{"formula": "copper mercury tin telluride (Cu₂HgSnTe₄)", "sg": "#121", "xc": "DFT-r2SCAN", "VRH shear modulus G [GPa]": 20.09, "Hill-averaged Young's modulus [GPa]": 53.17, "stiffness matrix element C11 [GPa]": 65.87, "stiffness matrix element C12 [GPa]": 40.49, "stiffness matrix element C13 [GPa]": 42.47, "stiffness matrix element C33 [GPa]": 69.42}
{"formula": "NaHgN3O6", "sg": "R3", "xc": "AM05", "remark": "doubtful", "hole conductivity effective mass (directional harmonic mean) [m_0]": 2.032}
{"formula": "BaSrSn4", "sg": "P2/m", "xc": "DFT-r2SCAN", "spectral reflectance R(λ) at 450 nm [%]": 52, "spectral reflectance R(λ) at 550 nm [%]": 50, "spectral reflectance R(λ) at 633 nm [%]": 49, "spectral reflectance R(λ) at 650 nm [%]": 49}
{"formula": "BaLa₂Cr₂TiO₉", "sg": "#65", "xc": "r²SCAN+U", "spacing between the uppermost valence band and the next one of like spin [eV]": 0.00}
{"formula": "SrZrGe2O7", "sg": "C2", "xc": "DFT-r2SCAN", "Pugh ratio (K/G)": 2.29, "P-wave velocity V_P [km/s]": 6.32, "shear-wave speed c_s [km/s]": 3.32, "average acoustic velocity [km/s]": 3.71, "T_D [K]": 459, "minimum lattice contribution to the thermal conductivity [W/m-K]": 1.2}
{"formula": "La₃Cu₂Ag₂ intermetallic", "sg": "#12", "xc": "DFT-r2SCAN", "average volume per atom [Å³ per atom]": 25}
{"formula": "Cd2Zn3InGa4As5S5", "sg": "Pmm2", "xc": "HSE06 with spin-orbit coupling where it matters, averaged at 300 K, over all directions", "average hole effective mass (HSE06) [m_0]": 0.25}
{"formula": "MgHfN2", "sg": "I41/amd", "xc": "DFT-r2SCAN", "formation energy from the elements [eV per atom]": -1.7}
{"formula": "CoRu intermetallic", "sg": "#51", "xc": "DFT-r2SCAN", "slope of ln(magnetic moment) vs. ln(volume)": 2.53, "bulk modulus of elasticity [GPa]": 249}
{"formula": "magnesium titanium oxide (Mg₆TiO₈)", "sg": "#225", "case": "Mg on the Ti site", "xc": "r²SCAN with HSE06 band edges", "remark": "further charges may be stable", "zero-phonon line energy E_ZPL for capture of an electron by the defect with charge -1 [eV]": 3.12, "lattice reorganization energy λ (e⁻ capture, initial q = -1) [eV]": 1.17, "avg. phonon energy (e⁻ capture at q = -1) [meV]": 66, "Huang–Rhys factor S (lower bound, electron capture, q = -1)": 17.7, "classical nonradiative multiphonon (NMP) barrier for electron capture in charge state -1 [eV]": 0.81, "luminescence band maximum for radiative capture of an electron by the defect with charge -1 [eV]": 1.95}
{"formula": "cubic Laves phase YRh₂", "experiment": "formation enthalpy = -196 kJ/mol (by direct-synthesis calorimetry)", "xc": "DFT-HSE06", "formation energy from the elements [eV per atom]": -0.9}
{"formula": "magnesium aluminum sulfide (Mg₂Al₂S₅)", "sg": "#164", "case": "electron carriers", "xc": "HSE06 with spin–orbit coupling", "Seebeck coefficient S at T = 600 K and doping concentration 1e+18 cm⁻³ [μV K⁻¹]": -639, "Seebeck coefficient S at T = 600 K and doping concentration 1e+19 cm⁻³ [μV K⁻¹]": -442, "Seebeck coefficient S at T = 600 K and doping concentration 1e+20 cm⁻³ [μV K⁻¹]": -251, "Seebeck coefficient S at T = 600 K and doping concentration 1e+21 cm⁻³ [μV K⁻¹]": -90}
{"formula": "vanadium molybdenum fluoride (VMoF₆)", "sg": "#225", "xc": "DFT-HSE06", "computed band gap [eV]": 2.3}
{"formula": "Hg₄SSeTe₂", "sg": "#38", "xc": "Stillinger-Weber (force field)", "average volume per atom [Å³ per atom]": 30}
{"formula": "lanthanum palladium antimonide (La₂Pd₆Sb)", "sg": "#12", "xc": "DFT-r2SCAN", "magnetization M [μ_B/atom]": 0.0}
{"formula": "Mg₂Cd₃S₄Se", "sg": "#44", "case": "(001) biaxial strain, ε = +0.75%", "xc": "DFT-r2SCAN", "computed band gap [eV]": 2.1}
{"formula": "yttrium tin telluride (Y₄SnTe₄)", "sg": "#12", "xc": "HSE06 with spin–orbit coupling", "intrinsic S(300 K) along the σ_max axis [μV K⁻¹]": -26, "intrinsic S(600 K) along the σ_max axis [μV K⁻¹]": -35, "intrinsic S(900 K) along the σ_max axis [μV K⁻¹]": -34, "thermoelectric power of the undoped crystal along its second-best conducting axis at 300 K [μV K⁻¹]": -44, "thermoelectric power of the undoped crystal along its second-best conducting axis at 600 K [μV K⁻¹]": -59, "thermoelectric power of the undoped crystal along its second-best conducting axis at 900 K [μV K⁻¹]": -67}
{"formula": "calcium gold antimonide (Ca₂AuSb)", "sg": "#225", "xc": "r²SCAN+rVV10", "computed band gap [eV]": 0.5}
{"formula": "HfGeTe₄", "sg": "#36", "case": "hole-type charge carriers", "xc": "HSE06 with spin–orbit coupling", "Seebeck coefficient S at T = 900 K and doping concentration 1e+18 cm⁻³ [μV K⁻¹]": 162, "Seebeck coefficient S at T = 900 K and doping concentration 1e+19 cm⁻³ [μV K⁻¹]": 341, "Seebeck coefficient S at T = 900 K and doping concentration 1e+20 cm⁻³ [μV K⁻¹]": 189, "Seebeck coefficient S at T = 900 K and doping concentration 1e+21 cm⁻³ [μV K⁻¹]": 78}
{"formula": "FePdTeO₆", "sg": "#5", "xc": "r²SCAN+U", "CBM effective mass [m_0]": 2.90}
{"formula": "lithium lanthanum palladium germanide (LiLaPdGe₂)", "sg": "#119", "xc": "DFT-r2SCAN", "CIELAB lightness L*": 71, "CIELAB a*": 1, "CIE 1976 b* coordinate": 0.00, "chroma C*": 1}
{"formula": "TiNbRu3Al", "sg": "Amm2", "xc": "DFT-r2SCAN", "lattice constant a [Å]": 3.099, "unit cell dimension b [Å]": 4.327, "lattice constant c [Å]": 13.00, "mass per unit volume [g/cm³]": 8.973, "mean NN distance [Å]": 2.631}
{"formula": "Au₂InGeTe₄", "sg": "#82", "xc": "r²SCAN+rVV10", "absorption cross section per unit volume of a small sphere in water from 400 to 700 nm [μm²/μm³]": 12, "absorption cross section per unit volume of a small sphere in water from 700 to 1350 nm [μm²/μm³]": 4.4}
{"formula": "Tl4HgBr6", "sg": "P4/mnc", "xc": "DFT-HSE06", "computed band gap [eV]": 2.5}
{"formula": "Ca3Ge2P4", "sg": "P21/c", "case": "electrons", "xc": "r²SCAN with spin–orbit coupling", "remark": "The undoped crystal's own electrons and holes change the coefficient by 10 μV/K or more up to 10¹⁸ per cm³ at 900 K, and the second set's often at heavier doping and lower temperature too. Those values hang on the gap, and on giving electrons and holes the same relaxation time. r2SCAN usually makes a gap too narrow. HSE06 gives these bands a gap of 1.37 eV", "largest ratio of power factor to scattering time at 300 K [×10¹⁰ W/(m K² s)]": 11, "largest ratio of power factor to scattering time at 600 K [×10¹⁰ W/(m K² s)]": 29, "largest ratio of power factor to scattering time at 900 K [×10¹⁰ W/(m K² s)]": 43}
{"formula": "tantalum aluminum boride (Ta₄AlB₁₀)", "sg": "#191", "xc": "DFT-r2SCAN", "plasma frequency ω_p [eV]": 6.08, "Fermi-surface rms average of v_F [×10⁵ m/s]": 7.72, "ρ_0 × λ [×10⁻¹⁶ Ω m²]": 10.8, "minimum plasma frequency [eV]": 5.02, "maximum plasma frequency [eV]": 6.55, "product of resistivity and electron mean free path along the most favourable axis [×10⁻¹⁶ Ω m²]": 9.17}
{"formula": "zinc tin selenide (Zn₂SnSe₄)", "sg": "#82", "case": "Sn vacancy, under the most favorable growth conditions for the defect", "xc": "r²SCAN+rVV10 with HSE06 band edges", "remark": "further charges may be stable", "E_form at the VBM (q = -4) [eV]": 9.39}
{"formula": "EuIn4", "sg": "C2/m", "xc": "DFT-r2SCAN", "plasma frequency ω_p [eV]": 3.18, "Fermi-surface rms average of v_F [×10⁵ m/s]": 5.41, "ρ_0 × λ [×10⁻¹⁶ Ω m²]": 28.2, "minimum plasma frequency [eV]": 3.01, "maximum plasma frequency [eV]": 3.39, "product of resistivity and electron mean free path along the most favourable axis [×10⁻¹⁶ Ω m²]": 25.5}
{"formula": "zinc aluminum chromium oxide (ZnAlCrO₄)", "sg": "#74", "xc": "r²SCAN+U", "energy above hull (E_hull) [meV/atom]": 2, "mass per unit volume [g/cm³]": 5.01}
{"formula": "Ca₃Ag₈ intermetallic", "sg": "#229", "case": "neutral Ca vacancy, at the Ca-rich extreme", "xc": "DFT-r2SCAN", "formation energy before relaxation [eV]": 2.01, "change in total magnetic moment [μ_B]": 0.0}
{"formula": "54R-ZnS", "sg": "R3m", "xc": "HSE06 with spin–orbit coupling", "effective valence band density of states (300 K) [cm⁻³]": 4.1e+19}
{"formula": "Ta₁₀W intermetallic", "sg": "#12", "case": "(010) surface, Ta₁₀W-terminated, with Ta₁₀W beneath", "xc": "DFT-r2SCAN", "average surface stress (f_xx + f_yy)/2 (positive in tension) [N/m]": 2.8}